Calculated properties

| compound | symmetry | system | experiment | functional | result |
|---|---|---|---|---|---|
| La2IrGe | P2_1/m | - | - | GGA-PBEsol | unit-cell edge length a 5.989 Å; unit-cell parameter b 4.188 Å; unit cell dimension c 8.401 Å; density ρ 9.079 g/cm³; mean nearest-neighbour (NN) spacing 2.827 Å; lattice parameter β (conventional cell) 109.6 degrees |
| Sb4SSeTe4 | - | 2D slab, uniaxial ε = +2% along the shortest lattice translation | - | r²SCAN | unit-cell edge length a 4.257 Å; unit-cell parameter b 7.220 Å; mean nearest-neighbour (NN) spacing 2.880 Å; vertical distance between the top and bottom atoms 7.266 Å; min. Te–1NN distance 2.935 Å; longest Te–neighbour distance in the first coordination sphere 3.299 Å |
| L12 AlCu3 | Pm-3m | - | - | r²SCAN | unit-cell edge length a 3.644 Å; density ρ 7.469 g/cm³; mean nearest-neighbour (NN) spacing 2.577 Å; average distance d_avg from Al to the 12 nearest atoms 2.577 Å |
| Nb4GaC3 | P6_3/mmc | (0001) biaxial strain, ε = +1.6% | - | r²SCAN | unit-cell edge length a 3.203 Å; unit cell dimension c 23.62 Å; density ρ 7.551 g/cm³; mean nearest-neighbour (NN) spacing 2.291 Å; min. Nb–1NN distance 2.181 Å; longest Nb–neighbour distance in the first coordination sphere 2.276 Å |
| CdGa4Sb4Se | R3m | (0001) biaxial strain, ε = -1.6% | - | HSE | unit-cell edge length a 4.268 Å; unit cell dimension c 53.67 Å; density ρ 5.633 g/cm³; mean nearest-neighbour (NN) spacing 2.595 Å; min. Ga–1NN distance 2.443 Å; longest Ga–neighbour distance in the first coordination sphere 2.663 Å |
| lacunar spinel GaV4S8 | F-43m | - | a = 9.665 Å (295 K, synchrotron powder X-ray diffraction) | B3LYP | unit-cell edge length a 10.046 Å |
| Ni2TiAl | Fm-3m | - | a = 5.85 Å (L2_1 (Heusler)) | r2SCAN0 | unit-cell edge length a 5.824 Å |
| CsCuS6 | P-1 | - | - | LAK | unit-cell edge length a 7.370 Å; unit-cell parameter b 10.773 Å; unit cell dimension c 11.344 Å; α 74.26 degrees; β 84.96 degrees; γ 78.03 degrees |
| bismuth copper selenium oxide | P4/nmm | - | a = 3.93, c = 8.932 Å (293 K, neutron powder diffraction) | r2SCAN+rVV10 | unit-cell edge length a 3.902 Å; unit cell dimension c 8.955 Å |
| Rh2In2Sn | P-3m1 | (0001) biaxial strain, ε = +3% | - | r²SCAN | unit-cell edge length a 4.593 Å; unit cell dimension c 5.446 Å; density ρ 9.248 g/cm³; mean nearest-neighbour (NN) spacing 2.728 Å; min. Rh–1NN distance 2.720 Å; longest Rh–neighbour distance in the first coordination sphere 3.064 Å |
| LaCr2Si2C | P4/mmm | - | a = 4.063, c = 5.43 Å (polycrystal, powder XRD) | r²SCAN | unit-cell edge length a 4.001 Å; unit cell dimension c 5.433 Å; density ρ 5.939 g/cm³; mean nearest-neighbour (NN) spacing 2.269 Å; min. Si–1NN distance 2.449 Å; longest Si–neighbour distance in the first coordination sphere 3.162 Å |
| pyrite-type magnesium ditelluride | Pa-3 | - | a = 7.025 Å (diffraction) | GGA-PBEsol | unit-cell edge length a 7.001 Å; density ρ 5.411 g/cm³; mean nearest-neighbour (NN) spacing 2.822 Å |
| LuCo3 | R-3m | - | a = 4.955, c = 24.101 Å (PuNi3 type, X-ray diffraction) | r2SCAN+D3 | unit-cell edge length a 4.938 Å; unit cell dimension c 23.503 Å |
| Mo2S3 | P21/m | +2.25% biaxial strain in the (001) plane | unstrained Mo2S3 (monoclinic, P21/m): density 5.806 g/cm³ (calculated from unit cell, X-ray) | r²SCAN | unit-cell edge length a 6.279 Å; unit-cell parameter b 3.278 Å; unit cell dimension c 8.580 Å; density ρ 5.572 g/cm³; mean nearest-neighbour (NN) spacing 2.384 Å; min. Mo–1NN distance 2.326 Å |
| Ni2AgCu6Sn3 | Imm2 | at 10 gigapascals | - | r²SCAN | unit-cell edge length a 3.812 Å; unit-cell parameter b 3.815 Å; unit cell dimension c 21.96 Å; density ρ 10.01 g/cm³; mean nearest-neighbour (NN) spacing 2.613 Å; min. Ag–1NN distance 2.697 Å |
| altaite (lead(II) telluride) | - | - | a = 6.462 Å (298 K) | vdW-DF3-opt2 | unit-cell edge length a 6.504 Å |
| In2AlAsSb2 | I-4m2 | (001) biaxial strain, ε = +3% | - | r²SCAN | unit-cell edge length a 4.576 Å; unit cell dimension c 18.25 Å; density ρ 4.999 g/cm³; mean nearest-neighbour (NN) spacing 2.707 Å; min. As–1NN distance 2.703 Å; longest As–neighbour distance in the first coordination sphere 2.703 Å |
| NaBa3Ta2O9 | P-3m1 | - | - | r²SCAN | unit-cell edge length a 5.881 Å; unit cell dimension c 7.313 Å; density ρ 7.133 g/cm³; mean nearest-neighbour (NN) spacing 2.174 Å |
| Fr2CuF6 | Fm-3m | Zn on the Cu site (ZnCu), sublattice concentration 1/4 | - | r²SCAN | unit-cell edge length a 9.139 Å; mean dopant-site bond length (CN = 6) 1.883 Å; volume change per atom 0.505 % |
| MnPtNi2 | I-4m2 | Zn on the Pt site (ZnPt), sublattice concentration 1/8 | - | GGA-PBEsol | unit-cell edge length a 3.614 Å; unit cell dimension c 7.306 Å; mean dopant-site bond length (CN = 12) 2.542 Å; volume change per atom -0.548 % |
| Pb3SeTe2 | I4/mmm | at 3 gigapascals | - | r²SCAN | unit-cell edge length a 4.459 Å; unit cell dimension c 18.86 Å; density ρ 8.465 g/cm³; mean nearest-neighbour (NN) spacing 3.090 Å |
| PbSn2Se3 | Immm | +2.25% biaxial strain in the (001) plane | - | r²SCAN | unit-cell edge length a 4.386 Å; unit-cell parameter b 6.209 Å; unit cell dimension c 12.68 Å; density ρ 6.554 g/cm³; mean nearest-neighbour (NN) spacing 3.028 Å; min. Se–1NN distance 3.011 Å |
| cadmium carbodiimide | R-3m | Be on the Cd site (BeCd), sublattice concentration 1/13 | - | r²SCAN | unit-cell edge length a 3.539 Å; unit cell dimension c 14.53 Å; mean dopant-site bond length (CN = 6) 2.144 Å; volume change per atom -0.309 % |
| Cs2Na2Mg4SbAs3 | I4mm | - | - | r²SCAN | unit-cell edge length a 6.421 Å; unit cell dimension c 17.90 Å; density ρ 3.401 g/cm³; mean nearest-neighbour (NN) spacing 2.974 Å; min. Mg–1NN distance 2.671 Å; longest Mg–neighbour distance in the first coordination sphere 3.289 Å |